First-principles data

| Formula | Symmetry | Case | Theory | Remark | Electron-phonon resistivity at 300 K [micro-ohm cm] | expt. |
|---|---|---|---|---|---|---|
| trinickel silicide (Ni3Si) | Pm-3m, cubic | - | r²SCAN | doubtful | 37.3 | resistivity = 90 μΩ cm (295 K, upper end of the range 80–90 quoted in a review's table) |
| D022 niobium trialuminide | - | - | r²SCAN | doubtful | 21.8 | - |
| TaN | P-62m | - | r²SCAN | - | 11.2 | resistivity = 128 μΩ cm (ε) |
| AlB2-type niobium diboride | - | -1% uniaxial deformation along [0001] | PBEsol | - | 8.1 | unstrained NbB2 (C32, hexagonal, P6/mmm): resistivity = 12 μΩ cm |
| hcp yttrium | - | - | PBEsol | - | 51.0 | resistivity = 57 μΩ cm (298 K) |
| BaOs2P2 (barium osmium phosphide) | I4/mmm, tetragonal | - | r²SCAN | - | 28.9 | - |
| α-NiS | P63/mmc | - | PBEsol | - | 40.8 | - |
| B20 PtAl | P213 | - | PBEsol | - | 24.7 | resistivity = 51 μΩ cm (cubic chiral B20 (FeSi type), single crystal, 300 K, electrical transport) |
| HfTi2N3 (hafnium titanium nitride) | P-3m1, trigonal | - | r²SCAN | - | 23.9 | - |
| B1 scandium monosulfide | - | P = 8 GPa | r²SCAN | - | 22.2 | ScS (Fm-3m) at ambient pressure: resistivity = 20 μΩ cm (300 K) |
| Pt2CuIn | P4/mmm | - | r²SCAN | - | 7.4 | - |
| Pt2Ga3 | P-3m1 | - | PBEsol | - | 15.5 | - |
| Nb2VCN2 | P-6m2, hexagonal | - | PBEsol | - | 16.4 | - |
| diyttrium carbide (Y2C) | R-3m, rhombohedral | - | PBEsol | - | 49.5 | resistivity = 446 μΩ cm (293 K) |
| B2 ScAg | Pm-3m | +1% uniaxial strain along [001] | PBEsol | - | 21.9 | - |
| LuAu2 intermetallic | I4/mmm, tetragonal | - | r²SCAN | - | 8.3 | - |
| LuAuGe | P63mc | +4.5% biaxial strain in the (0001) plane, other dimensions held | PBEsol | doubtful | 64.8 | unstrained LuAuGe (P63mc): resistivity = 90 μΩ cm (polycrystal, 300 K) |
| PtRh intermetallic | I4_1/amd, tetragonal | - | PBEsol | - | 7.6 | - |
| rock-salt LaS | Fm-3m | -2% biaxial strain in the (001) plane | r²SCAN | - | 16.0 | unstrained LaS (cubic, Fm-3m): resistivity = 25 μΩ cm |
| rock salt titanium nitride | Fm-3m, cubic | P = 6 GPa | r²SCAN | - | 15.2 | TiN (rock-salt, Fm-3m) at ambient pressure: resistivity = 25 μΩ cm |
| L12 Ni3Ge | Pm-3m, cubic | P = 12 GPa | PBEsol | doubtful | 31.0 | - |
| PdCuSnSb (palladium copper tin antimonide) | P3m1, trigonal | - | PBEsol | - | 10.7 | - |
| Ti | Fm-3m | +1.6% biaxial strain in the (111) plane, other dimensions held | r²SCAN | - | 45.3 | unstrained Ti (P63/mmc): resistivity = 43.1 μΩ cm (298 K) |
| B2 SrCd | - | - | r²SCAN | - | 19.6 | - |